Task: estimate the DFT-r2SCAN result for RhPSe (P213) (at 300 K).
Answer: percentage ratio of third-order to harmonic forces under classical thermal sampling 10, percentage contribution of four-phonon processes to the scattering of heat-carrying phonons 2 and Wigner coherence term as a percentage of total κ_L 0.00

Q: What does DFT-r2SCAN give for ZnZr4N2S (P-6m2)?
A: The electric field gradient V_zz at Zn is -11.5 ×10²¹ V/m², the η of the EFG at Zn is 0.00, the magnitude of the Zn quadrupole coupling constant is 33.8 MHz, the highest ν_NQR(Zn) is 10.1 MHz, the electric field gradient V_zz at N is -0.01 ×10²¹ V/m² and the electric field gradient V_zz at S is 3.99 ×10²¹ V/m².

Task: estimate the DFT-HSE06 result for the (010) HfSiTe4 surface (Cmc21) (top layer Te, then Te and Te, from the bulk band edges).
Answer: E_vac − E_CBM 3.92 eV

Q: What does DFT-r2SCAN give for Rb3ZrF8 (I-42m)?
A: The volume magnetization μ_0M is 0.054 T and the spin polarization at the Fermi level is -100 %.

Q: What does DFT-HSE06 give for sillimanite-type lithium zinc fluorosulfate?
A: The calculated minimum direct band gap is 6.90 eV and the calculated energy gap including spin-orbit interaction is 6.70 eV.

Task: estimate the DFT-PBEsol result for Hg2Be3SSe4 (R3m).
Answer: ΔE_f -0.48 eV per atom

Task: estimate the Boltzmann equation in PET-MAD, on a structure that the potential relaxed and DFT didn't result for SnSe2 (P-3m1) (temperature: 300).
Answer: relative coherence contribution to the lattice thermal conductivity at 300 K (BTE, machine-learned potential) 1.68 %, four-phonon scattering fraction for heat-carrying phonons at 300 K (BTE, MLIP) 5.3 %, phonon mean free path at 50% cumulative lattice thermal conductivity at 300 K (BTE, machine-learning potential) 22.5 nm, κ_L along a at 300 K (MLIP, BTE) 7.30 W/(m K), lattice thermal conductivity along the b axis at 300 K from the Boltzmann transport equation with a machine-learning potential 7.30 W/(m K) and κ_L along c at 300 K (MLIP-BTE) 0.65 W/(m K)
Experimentally, it has a thermal conductivity of 6.9 W/(m K) (single crystal, in the basal plane, 300 K, laser flash) and a thermal conductivity of 0.9 W/(m K) (single crystal, along c, 300 K, laser flash).

Task: estimate the DFT (LDA) result for MoBr6 (R-3) (8 GPa).
Answer: lowest zone-centre optic mode frequency (negative when imaginary) 75.31 cm⁻¹

Task: estimate the r2SCAN + spin-orbit coupling result for mobile holes (h⁺) in Y3Ag3TeS8 (R-3m).
Answer: absolute Seebeck coefficient S(T = 600 K) at doping level N = 1e+18 cm⁻³ 664 uV/K, absolute Seebeck coefficient S(T = 600 K) at doping level N = 1e+19 cm⁻³ 466 uV/K, absolute Seebeck coefficient S(T = 600 K) at doping level N = 1e+20 cm⁻³ 274 uV/K and absolute Seebeck coefficient S(T = 600 K) at doping level N = 1e+21 cm⁻³ 124 uV/K

Q: What does r2SCAN+rVV10 give for HgCdTe2(112) [P-4m2] [zincblende (110)] covered by LaAlO3(110) [Pm-3m]?
A: The work of separation is 0.371 J m-2, the shortest interatomic distance across the interface is 2.23 Å and the interfacial dipole energy is -0.453 eV.

Task: estimate the PET-OMAD-S (machine-learned potential) result for alpha-silver gallium oxide.
Answer: atomic volume 11.9 Å3/atom
Experimentally, AgGaO2 (Pna21) has a volume of 13.59 Å³/atom (293 K, diffraction).

Q: What does r2SCANh give for Sn3HfS3Se5 (P3m1) (-2% biaxial strain in the (0001) plane)?
A: The strong-absorption onset (α = 10 μm⁻¹) is 2.597 eV, the optical reflectance for 589 nm light is 28.30 %, the RI at 589 nm is 3.272, the absorption index k at 589 nm is 0.058, the RI at 193 nm is 2.598 and the absorption index k at 193 nm is 2.318.

Task: estimate the DFT-r2SCAN result for a neutral Ta vacancy defect (Vac(Ta)) in lithium orthotantalate (P2/c) (Wyckoff site 4g, x = 0.3, y = 0.38, z = 0.42, tantalum-rich environment).
Answer: E_f (unrelaxed) 18.61 eV and variation of the total magnetic moment 1 Bohr magnetons

Task: estimate the r2SCAN+rVV10 with HSE06 band edges result for an Y vacancy defect (Vac(Y)) in yttrium(III) telluride (R-3m) (at the chemical potential limit most favorable to the defect) (remark: further charges may be stable).
Answer: defect formation energy of the -3 charge state for E_F at the valence band edge 4.52 eV

Task: estimate the PET-OMAD-S (machine-learned potential) result for AuInSn (P42/mmc).
Answer: lowest zone-centre optic mode frequency (negative when imaginary) 38.51 cm⁻¹

Task: estimate the GAM result for ScAgSSe (R3m) (remark: doubtful).
Answer: conduction-band effective mass 0.95 m0

Q: What does DFT-r2SCAN give for Th2S3-type Ti2O3 (Pnma)?
A: The ΔE_f is -3.18 eV per atom.
In the lab, Ti2O3 (β, R-3c) shows a formation enthalpy of -1520.9 kJ/mol (298 K).

Task: estimate the r2SCAN+rVV10 result for MgMnGa4Se8 (C2) (T/K = 600).
Answer: percentage ratio of third-order to harmonic forces under classical thermal sampling 26, percentage contribution of four-phonon processes to the scattering of heat-carrying phonons 15 and Wigner coherence term as a percentage of total κ_L 5

Q: What does r2SCAN+rVV10 give for amorphous 79.5SiO2-13.9Y2O3-6.6P2O5 (mol%) (remark: a learned potential made the glass)?
A: The phonon heat capacity C_v(100 K) in the harmonic approximation is 0.243 J/g·K, the phonon heat capacity C_v(150 K) in the harmonic approximation is 0.371 J/g·K, the phonon heat capacity C_v(200 K) in the harmonic approximation is 0.474 J/g·K, the phonon heat capacity C_v(250 K) in the harmonic approximation is 0.559 J/g·K, the phonon heat capacity C_v(300 K) in the harmonic approximation is 0.629 J/g·K and the phonon heat capacity C_v(400 K) in the harmonic approximation is 0.734 J/g·K.

Q: What does DFT-r2SCAN give for K5NaO3 (C2/m)?
A: The hole effective mass along the b axis is 3.1 m0 and the hole effective mass at 2° from the a axis is 23 m0.

Task: estimate the GW (G0W0 from HSE06) result for ZrGeO4 (I41md).
Answer: calculated energy band gap 4.50 eV

Q: What does r2SCAN+rVV10 shifted to the HSE06 gap give for C7H7N3O2 (Pc)?
A: The RI at 589 nm (vibration direction 24° from a) is 1.74, the index of refraction along b at a wavelength of 589 nm is 3.57 and the n(589 nm) at 17° from c is 4.91.

Q: What does DFT-r2SCAN give for NdP5 (P21/m) (remark: 4f levels left out)?
A: The calculated minimum direct band gap is 1.03 eV.

Task: estimate the DFT-r2SCAN result for the (010) Ag2GeS3 surface (Cc) (top layer Ag, then S, from the bulk band edges).
Answer: surface ionisation energy 5.71 eV

Task: estimate the HISS result for W3Ni2 (C2/m).
Answer: Debye characteristic temperature from elastic data 382.6 K

Q: What does DFT-PBEsol give for MgHf2C (R-3m)?
A: The lowest zone-centre optic mode frequency (negative when imaginary) is 124.6 cm⁻¹.

Task: estimate the DFT-r2SCAN result for Sc3Ag2Zn9 (Immm).
Answer: real permittivity ε′ at 633 nm -11 and absorptive part ε_2 of the complex permittivity for 633 nm light 19

Task: estimate the r2SCAN with HSE06 band edges result for a Dy dopant on a Mg site (Dy(Mg)) in brannerite-type magnesium metavanadate (C2/m) (at the chemical potential limit most favorable to the defect) (remark: further charges may be stable).
Answer: E_form (E_F at midgap) 0.16 eV

Task: estimate the r2SCAN+D3(BJ)-ATM result for calcium orthostannate (Pbam).
Answer: lowest zone-centre optic mode frequency (negative when imaginary) 108.1 cm⁻¹, average high-frequency dielectric constant 3.660 and long-wavelength refractive index n_∞ averaged over polarisation directions 1.913

Q: What does DFT-r2SCAN give for Zn5Ga7 (C2/m)?
A: The width of the photon-energy range with hyperbolic dispersion is 0.00 eV and the average interband ε₂ between 800 and 2500 nm is 104.

Q: What does r2SCAN+rVV10 give for Cu3Al(001) [Pmmn] covered by TaP(001) [I41md]?
A: The shortest interatomic distance across the interface is 2.48 Å and the junction contact potential is -0.136 eV.

Q: What does r2SCAN+U give for Al2VF9 (P-3m1)?
A: The effective mass of holes in the a–b plane is 9.9 m0.